{"compound": "YPtP", "space_group": "P-6m2", "method": "r²SCAN", "volume [Å³ per atom]": 19}
{"compound": "Cs3Li2I5", "space_group": "Imm2", "method": "r2SCAN+rVV10", "volume [Å³ per atom]": 41}
{"compound": "C5H12N8O8", "space_group": "I-4", "method": "r2SCAN+rVV10", "volume [Å³ per atom]": 8, "lab value": "volume 8.94 Å³/atom (293 K, diffraction)"}
{"compound": "Ti4CoCuAl4", "space_group": "P4mm", "system": "(2,2) superlattice", "method": "MACE-MPA-0 (machine-learned potential)", "volume [Å³ per atom]": 15}
{"compound": "NiSiSb", "space_group": "P21/c", "method": "r²SCAN", "volume [Å³ per atom]": 17}
{"compound": "Ti2AgAl", "space_group": "P4/mmm", "method": "r²SCAN", "volume [Å³ per atom]": 17}
{"compound": "Zr3N4", "space_group": "R-3m", "method": "PET-OMAD-S (machine-learned potential)", "volume [Å³ per atom]": 12, "lab value": "Zr3N4 (I-43d): volume 10.94 Å³/atom (diffraction)"}
{"compound": "Cr3Ni2N", "space_group": "P4132", "method": "r²SCAN", "volume [Å³ per atom]": 11}
{"compound": "Co12Zn4N3", "space_group": "Im-3m", "method": "r²SCAN", "volume [Å³ per atom]": 11}
{"compound": "hexagonal-diamond Ge", "space_group": "P63/mmc", "system": "biaxial ε∥ = +4.5%, (11-20) plane", "method": "rSCAN", "volume [Å³ per atom]": 25, "lab value": "unstrained Ge (Fd-3m): volume 22.64 Å³/atom (298 K, diffraction)"}
{"compound": "Ge3SnSi4", "space_group": "Cm", "method": "GFN1-xTB (tight binding)", "volume [Å³ per atom]": 24}
{"compound": "CaCuFeGe2", "space_group": "I-4m2", "system": "biaxial ε∥ = +1.2%, (001) plane", "method": "GGA-PBEsol", "remark": "not the ground state", "volume [Å³ per atom]": 17}
{"compound": "C5H11NO5", "space_group": "Cc", "system": "at a pressure of 4 GPa", "method": "r2SCAN+D3(BJ)-ATM", "volume [Å³ per atom]": 7, "lab value": "C5H11NO5 (Cc) at ambient pressure: volume 8.36 Å³/atom (122 K, diffraction)"}
{"compound": "Pd5TlAs", "space_group": "P4/mmm", "method": "r²SCAN", "volume [Å³ per atom]": 17}
{"compound": "AcLaTl2Se4", "space_group": "P2/m", "method": "HSE", "volume [Å³ per atom]": 34}
{"compound": "Ce2VO2Se2", "space_group": "C2/m", "method": "r²SCAN", "volume [Å³ per atom]": 19}
{"compound": "Y4NiIr2", "space_group": "R-3m", "method": "r²SCAN", "volume [Å³ per atom]": 22}
{"compound": "C12H6Te6", "space_group": "C2/c", "method": "r2SCAN+D3(BJ)-ATM+SOC", "volume [Å³ per atom]": 18}
{"compound": "CeCo3B2", "space_group": "P6/mmm", "method": "r2SCAN+D4", "volume [Å³ per atom]": 11, "lab value": "volume 11.23 Å³/atom (diffraction)"}
{"compound": "La2OSeF2", "space_group": "P63/m", "method": "r²SCAN", "volume [Å³ per atom]": 19}
{"compound": "Ca3UP4", "space_group": "P2/c", "method": "r²SCAN", "volume [Å³ per atom]": 24}
{"compound": "KHg4SbTe3", "space_group": "P-43m", "method": "r2SCAN+rVV10", "volume [Å³ per atom]": 34}
{"compound": "Zr4InC2As", "space_group": "P-6m2", "method": "r²SCAN", "volume [Å³ per atom]": 17}
{"compound": "Ga3AlNAs3", "space_group": "Amm2", "method": "r²SCAN", "volume [Å³ per atom]": 20}
{"compound": "Li3NbO4", "space_group": "I4/mmm", "method": "r2SCAN+D3(BJ)", "volume [Å³ per atom]": 9, "lab value": "Li3NbO4 (C2/m): volume 9.39 Å³/atom (20 K, diffraction)"}
{"compound": "RhPdGe2", "space_group": "Pmc21", "method": "r²SCAN", "volume [Å³ per atom]": 16}
{"compound": "Al2CS", "space_group": "P-4m2", "method": "PBE0", "volume [Å³ per atom]": 15}
{"compound": "ordered GaSb0.5P0.5", "space_group": "P-4m2", "method": "GGA-PBEsol", "volume [Å³ per atom]": 24}
{"compound": "Li6O2(O2)", "space_group": "C2/m", "method": "r²SCAN", "volume [Å³ per atom]": 8}
{"compound": "In2S2Te", "space_group": "I41md", "method": "DFT-LDA", "volume [Å³ per atom]": 30}
{"compound": "Y2BiO5", "space_group": "P21/c", "method": "r2SCAN+rVV10", "volume [Å³ per atom]": 15}
{"compound": "Ga5P2AsSb2", "space_group": "I-4m2", "system": "-2% biaxial strain in the (001) plane", "method": "GGA-PBEsol", "volume [Å³ per atom]": 23}